## AlTi2C in R3m, (11-20) slab, t_film = 9.1 Å
HISS results
electron work function: 2.98 eV

## CuPdCo in P4/nmm
r2SCAN + spin-orbit coupling results
m_orb(Co) for M ∥ c: 0.078 Bohr magnetons
m_orb(Pd) for M ∥ c: 0.017 Bohr magnetons
orbital moment of Co for a-axis magnetisation: 0.069 Bohr magnetons
orbital moment of Pd for a-axis magnetisation: 0.017 Bohr magnetons

## ordered W0.5Mo0.5S2 in Amm2, Nb_Mo
HSE06 results
(0/-1) CTL above the VBM: 0.10 eV
(0/-1) CTL below the CBM: 1.43 eV

## Er2Si2O7 in P21/c, at 600 K
r2SCAN results
force from third-order IFCs as % of that from second-order IFCs at classical thermal displacements: 19
four-phonon percentage of the total scattering rate of heat-carrying phonons: 16
tunnelling contribution as a percentage of thermal conductivity: 16

## AlTi3 in P63/mmc, +1.8% shear, axes [1-100] and [0001]
r2SCAN+rVV10 results
strain energy Es: 1.154 meV per atom
shear component of the stress tensor: 1.244 GPa

## K5I4Cl in Immm
r2SCAN+rVV10 shifted to the HSE06 gap results
n(0): 1.70
electronic dielectric constant: 2.88
refractive index n (λ = 589 nm): 1.73
static electronic birefringence: 0.004
Δn at 589 nm: 0.005
Abbe value: 29

## HgPuO8Te2 in C2/m
r2SCAN+rVV10 results
CBM effective mass: 8.10 m_e

## ScPbCsF6 in P312
r2SCAN results
energy above the convex hull: 63 meV per atom
cohesive energy (E_coh): 4.81 eV/atom
density ρ: 4.15 g/cc
ΔEf with SOC: -3.348 eV/atom

## RbAsSe3 in P21
r2SCAN+rVV10 results
energy above the convex hull: 0.0 meV per atom
cohesive energy (E_coh): 2.99 eV/atom
density ρ: 4.24 g/cc

## InNi9Mn2 in P4/mmm
r2SCAN results
resistivity–mean free path product along the worst axis: 13.8 ×10⁻¹⁶ Ω m²
spin polarization of the current: 60 %

## Sn2PdIrLa in P21/m
r2SCAN results
400–700 nm absorption cross section per volume of a sphere in water in the small-particle limit: 23 μm²/μm³
700–1350 nm absorption cross section per volume of a sphere in water in the small-particle limit: 6.7 μm²/μm³

## Y4AsPSe2 in P2/m
r2SCAN results
intrinsic resistivity at 300 K: 20.0 μΩ cm

## In3Zn3Co3ZrHf2 in Imm2
PET-OMat-S (machine-learned potential) results
isotropic aggregate VS: 1.975 km/s
elastic Debye temperature θD: 260.6 K

## HgLiPO4 in P-421m
r2SCAN+rVV10 results
energy above the convex hull: 0.0 meV per atom
cohesive energy (E_coh): 4.45 eV/atom
density ρ: 5.95 g/cc
ΔEf with SOC: -1.972 eV/atom

## monoclinic ZrO2 in P21/c, Sr on Zr's site next to a vacancy of O
HSE06 results
remark: the host may rearrange around Sr_Zr–v_O(+2)
total magnetisation (charge state +2): 0 Bohr magnetons

## YMnO3 in P63cm
r2SCAN+U shifted to the HSE06 gap results
computed excess of the optical onset over the energy gap: 0.00 eV
threshold energy for direct absorption of 10 per micrometer: 3.98 eV
direct optical absorption coefficient α at λ = 589 nm: 0.00 per μm
ideal PCE at 0.5 μm absorber thickness (direct transitions only): 10.6 %

## Ca4GdO10B3 in Cm
HSE06+D3 results
ΔHf: -3.16 eV/atom

## amorphous La–Al–Si–Hf–O (18.1 at.% La, 8.7 at.% Al, 7.2 at.% Si, 3.8 at.% Hf and 62.2 at.% O)
r2SCAN+rVV10 results
remark: a learned potential made the glass
density ρ: 5.437 g/cc
modulus of elasticity: 95.628 GPa
average number of nearest neighbors per cation: 5.771
mean nearest-neighbour bond distance: 2.224 Å
formation energy: -3.528 eV/atom

## C18H12MnNO7 in P-1
r2SCAN+rVV10 results
energy above the convex hull: 301 meV per atom
cohesive energy (E_coh): 5.31 eV/atom
density ρ: 1.63 g/cc

## amorphous AsTeSe (atomic ratio As:Te:Se = 25:15:60)
r2SCAN+rVV10 results
remark: a learned potential made the glass
relative permittivity εr (static): 14.8

## CuSrPF in P4/nmm
LDA results
remark: doubtful: it includes the strain energy of another functional's geometry
ΔHf: -1.91 eV/atom

## P-421c Pd4S(100) on P-4m2 AlGaAs2(112) [zincblende (110)]
r2SCAN+rVV10 results
minimum interfacial distance: 2.38 Å
interface dipole: 0.31 eV

## ZnCu3Pt in C2/m
r2SCAN results
⟨q_Bader⟩(Pt): -0.84 e
⟨q_Bader⟩(Cu): 0.14 e
⟨q_Bader⟩(Zn): 0.43 e

## BiGaCa2Sb in Pmmn, 121Sb Mössbauer resonance
r2SCAN+rVV10 results
Sb isomer shift relative to InSb: 0.51 mm/s
quadrupole coupling eQV_zz at the Sb site: -11.95 mm/s
main component Vzz of the EFG tensor at Sb: 27.3 ×10²¹ V/m²

## Rh4Zn3Al in P4/mmm
r2SCAN results
resistivity–mean free path product along the worst axis: 14.0 ×10⁻¹⁶ Ω m²

## YSc2PtAu2In3 in Amm2
r2SCAN results
incompressibility: 105 GPa

## TaSbO4 in C2/c
r2SCAN results
computed band gap: 2.75 eV
measured: TaSbO4 (phase not stated): band gap 3.7 eV (powder)

## In2Cu3Zr2 in R-3m
HSE06 results
mean density of states in a window of roughly ±0.2 eV centred on EF: 0.538 states/eV per atom

## Al2Zn5 in P4/mbm
r2SCAN results
ε′(633 nm): -39
imaginary part of the relative permittivity at 633 nm: 26

## GaZn2Au8 in C2/m
r2SCAN results
stiffness coefficient c11: 168 GPa
stiffness coefficient c12: 117 GPa
stiffness coefficient c13: 101 GPa
stiffness coefficient c22: 160 GPa
stiffness coefficient c23: 127 GPa
stiffness coefficient c33: 132 GPa

## UTlKO4 in I4mm
r2SCAN results
E(VB) − E(VB−1): 0.44 eV

## fcc Ar in Fm-3m
rVV10 results
computed direct band gap: 8.312 eV
measured: band gap 14.2 eV (exciton series limit in absorption and reflection)